DFT results

nickel hydroxide (Ni(OH)2) [Cm] by harmonic phonons (r2SCAN, with PBEsol+U's Born charges) -> ratio of the lowest phonon gap's upper edge to its lower (1 if there is no gap) by r2SCAN 1.22, zero-point energy by r2SCAN 167.3 meV per atom, vibrational entropy at 298 K by r2SCAN 64.0 J/(mol K), harmonic heat capacity at 298 K by r2SCAN 71.0 J/(mol K) [experiment: Ni(OH)2 (P-3m1): heat capacity = 82 J/(mol K) (298.15 K, low-temperature calorimetry); Ni(OH)2 (P-3m1): standard entropy = 79.5 J/(mol K) (298 K)]
B1 sodium fluoride (NaF), at 6 GPa by PET-OMAD-S (machine-learned potential) -> mean linear thermal expansion coefficient at 300 K 21.75 10⁻⁶/K, mean Grüneisen parameter at 300 K 1.496, heat capacity at constant pressure at 300 K 45.04 J/(mol K), entropy at 298.15 K 45.26 J/(mol K) [experiment: NaF (Fm-3m) at ambient pressure: Grüneisen parameter = 1.72 (298.15 K, thermodynamic), heat capacity = 48.86 J/(mol K) (298 K), standard entropy = 51.21 J/(mol K) (298 K); NaF (cubic, Fm-3m) at ambient pressure: linear thermal expansion coefficient = 33.5 10⁻⁶/K (single crystal)]